[OFR2] Hf2Pd3Ag (#99): volume = 16.8 Å³ per atom
[PBEsol] AuPd3 (Cmmm): volume = 15.2 Å³ per atom
[r2SCAN] Mg2Ir5CuB2 (P4/mbm): volume = 12.7 Å³ per atom
[PET-MAD-S 1.6+D3(BJ) (machine-learned potential)] As4Se2S3 (#15): volume = 25.6 Å³ per atom
[r²SCAN+SOC] TiNbGaAl (#47): volume = 16.0 Å³ per atom
[r2SCAN] BaMgGaGe2 (I-4m2): volume = 23.9 Å³ per atom
[r2SCAN] Ba3Ca2O5 (P-3m1): volume = 17.7 Å³ per atom
[LDA] Sn5Si7 (#8): volume = 26.2 Å³ per atom
[r²SCAN+rVV10] RbF·2H2O (Pmc21): volume = 12.3 Å³ per atom
[PBEsol] InScCu2O2Te2 (#99): volume = 17.3 Å³ per atom
[r2SCAN] La2GaSi (P21/m): volume = 27.1 Å³ per atom
[MS-PBEl] K2Li2SeTe (P4mm): volume = 28.2 Å³ per atom
[r2SCAN] NbNi6Zn5 (#10): volume = 12.1 Å³ per atom
[r²SCAN+SOC] Zn3CdSb4P4 (P1): volume = 23.9 Å³ per atom
[r2SCAN] MnPtGa (P-62m): volume = 15.1 Å³ per atom [measured: MnPtGa (P63/mmc): volume = 15.08 Å³/atom (diffraction)]
[LDA] TaCu (#221): volume = 14.2 Å³ per atom
[r²SCAN+rVV10] ordered K0.5Li0.5I (#63): volume = 36.5 Å³ per atom
[PBEsol] VFeSb (#216), uniaxial strain ε = +1.5% along [001]: volume = 15.7 Å³ per atom
[PET-OMat-S (machine-learned potential)] CoPt3 (Pm-3m): volume = 14.6 Å³ per atom [measured: volume = 14.06 Å³/atom (diffraction)]
[r2SCAN] CaY2Au3 (#123): volume = 23.3 Å³ per atom
[TPSS] TaV2C2 (R-3m): volume = 11.1 Å³ per atom
[r2SCAN] KBa2TcO6 (#14): volume = 16.2 Å³ per atom
[r2SCAN] Sc6Fe2Zn (#71): volume = 20.1 Å³ per atom
[r²SCAN+rVV10] GeSi2P4 (#12): volume = 21.9 Å³ per atom